Computed values

hexagonal HoAl3C3 (P63/mmc) was studied in r2SCAN shifted to the HSE06 gap, where its n(0) equals 3.04, its optical dielectric constant equals 9.26, its real part of the complex refractive index at 589 nm equals 3.69, its Δn (long-wavelength limit) equals 0.128, its birefringence Δn at 589 nm equals 0.563 and its lowest photon energy with direct absorption coefficient α_dir ≥ 1 μm⁻¹ equals 1.73 eV. tetragonal TiTaCrRu (P4mm) was studied in DFT-r2SCAN, where its absolute value of eQV_zz/h at the tantalum nucleus equals 30.5 MHz, its highest-frequency Ta NQR line equals 6.53 MHz, its Cr-site V_zz equals 1.82 ×10²¹ V/m², its η of the EFG at Cr equals 0.00, its absolute value of eQV_zz/h at the chromium nucleus equals 6.61 MHz and its highest-frequency Cr NQR line equals 3.30 MHz. tetragonal Na2InGaSe4 (I-4) (at 1 GPa) was studied in DFT-r2SCAN, where its frequency of the lowest Γ-point optical mode (negative values denote imaginary frequencies) equals 53.76 cm⁻¹. hexagonal V4GaGeC2 (P-6m2) was studied in DFT-r2SCAN, where its bulk modulus B equals 195 GPa. A Ba-for-Cs substitution (Ba_Cs) in orthorhombic Cs(NH3)NH2 (Pnma) (in equilibrium with the phases into which the crystal would decompose) was studied in r2SCAN with HSE06 band edges (remark: further charges may be stable), where its formation energy at the VBM for charge state +1 equals -2.00 eV and its formation energy at the VBM for charge state 0 equals 1.81 eV. monoclinic CoPt (C2/m) was studied in DFT-r2SCAN, where its imaginary part of the interband dielectric function at 0.5 eV equals 63, its imaginary part of the interband dielectric function at 0.75 eV equals 54, its imaginary part of the interband dielectric function at 1 eV equals 48, its imaginary part of the interband dielectric function at 1.25 eV equals 44, its imaginary part of the interband dielectric function at 1.5 eV equals 41 and its imaginary part of the interband dielectric function at 2 eV equals 27. monoclinic Mo2NCl8 (P2/c) was studied in r2SCAN+U+rVV10, where its density-of-states mass of conduction electrons equals 9.8 m_e, its N_c at 300 K equals 7.7e+20 per cm³, its E(next same-spin CB) − E(lowest CB) equals 0.00 eV, its valence-band hole effective mass equals 20 m_e, its hole DOS mass m_dh equals 8.2 m_e and its N_v at 300 K equals 5.9e+20 per cm³. a (111)-oriented orthorhombic K2NiO3 surface (Cmcm) (no spin) was studied in r2SCAN+U, where its surface energy per unit area equals 0.66 J/m². MoS2 on PtSe2 was studied in r2SCAN+rVV10, where its interface binding energy equals 16.0 meV/Å², its interlayer spacing equals 3.40 Å and its dipole-induced potential step at the interface equals 0.0261 eV. Within r2SCAN+rVV10 with HSE06 band edges, tetragonal Pb2ZrTiO6(100) [perovskite (110)] grown on cubic BAs(110) is found to have a hole barrier from Pb2ZrTiO6 into BAs of -2.57 eV. Within DFT-HSE06, a Sm-for-Sr substitution (Sm_Sr) in orthorhombic Sr7GeN6 (Pbcn) (site 8d at 0.2 0.39 0.12) (remark: 4f levels left out) is found to have a charge-state transition level (+/0) referenced to the VBM of 2.14 eV and a donor ionization energy (+/0) of 0.01 eV. Within DFT-HSE06, migration of the Au interstitial in rhombohedral lithium metatantalate (LiTaO3) (R3c) (rhombohedral, 3+ charge state) is found to have a barrier to long-range migration in three dimensions of 1.86 eV. When Y2Mn2O7 (Fd-3m) is measured, the saturation moment per atom is 0.4818 μB (powder, 5 K, magnetization versus field). Y2Mn2O7 (Fd-3m) was studied in DFT-HSE06, where its maximum local moment m_max equals 2.69 Bohr magnetons, its magnetization equals 0.58 T and its energy gain of the FM state over the most stable alternative spin configuration equals 5 meV per magnetic atom. Within DFT-HSE06, orthorhombic SrAgScTe3 (Pnma) is found to have a calculated energy gap of 1.14 eV. cubic PtZnIn (F-43m) was studied in DFT-r2SCAN, where its imaginary part of the interband dielectric function at 0.5 eV equals 10, its imaginary part of the interband dielectric function at 0.75 eV equals 30, its imaginary part of the interband dielectric function at 1 eV equals 32, its imaginary part of the interband dielectric function at 1.25 eV equals 31, its imaginary part of the interband dielectric function at 1.5 eV equals 21 and its imaginary part of the interband dielectric function at 2 eV equals 6.2. orthorhombic Co2NiPd6 (Fmmm) was studied in DFT-r2SCAN, where its d ln M/d ln V equals -0.10 and its hydrostatic bulk modulus equals 177 GPa.